Computed values

We ran r²SCAN on Ca2Cu3ZnAs4 (space group P-4m2) and found that its average volume per atom is 18 Å3/atom. When rhenium triboride (ReB3) (space group R-3m) is calculated with GGA-PBEsol, the average volume per atom is 9 Å3/atom. When FeNi6Zn (space group P4/mmm) is calculated with r²SCAN, the average volume per atom is 11 Å3/atom. When YNiZnSi2 (space group I-4m2) is calculated with HSE, the average volume per atom is 16 Å3/atom. When CdO (space group P63/mmc) is calculated with GGA-PBEsol, the average volume per atom is 15 Å3/atom. Experimentally, CdO (Fm-3m) has a volume of 12.94 Å³/atom (diffraction). We ran HSE12 on orthorhombic nickel monosilicide (space group Pnma) (-1% [100] uniaxial strain) and found that its average volume per atom is 12 Å3/atom. Experimentally, unstrained NiSi (Pnma) has a volume of 12.09 Å³/atom (diffraction). We ran LAK on Ba16Sr16Mg15SiP32 (space group Cm) and found that its average volume per atom is 29 Å3/atom. We ran PET-OMat-S (machine-learned potential) on TaPd7 (space group I4/mmm) and found that its average volume per atom is 15 Å3/atom. When CsScGeSe3 (space group P21/m) is calculated with r2SCAN+rVV10, the average volume per atom is 30 Å3/atom. When Ca7MnTaW7O32 (space group P1) is calculated with r2SCAN+U+rVV10, the average volume per atom is 12 Å3/atom. When dibarium trisilicate (Ba2Si3O8) (space group C2/m) is calculated with GGA-PBEsol, the average volume per atom is 13 Å3/atom. Experimentally, Ba2Si3O8 (P21) has a volume of 15.67 Å³/atom (diffraction). We ran r2SCAN+rVV10 on Re2RuZn2P3 (space group Pm) and found that its average volume per atom is 14 Å3/atom. When hcp elemental rhodium (at p = 12 GPa) is calculated with r2SCAN+rVV10, the average volume per atom is 13 Å3/atom. In experiments on Rh (Fm-3m) at ambient pressure, the volume is 13.75 Å³/atom (diffraction). When La2YScO6 (space group P-6m2) is calculated with r²SCAN, the average volume per atom is 20 Å3/atom. We ran r2SCAN+rVV10 on Cs2PdTeS (space group Imm2) and found that its average volume per atom is 33 Å3/atom. When In2NbCl6 (space group P21/c) is calculated with r2SCAN+rVV10, the average volume per atom is 27 Å3/atom.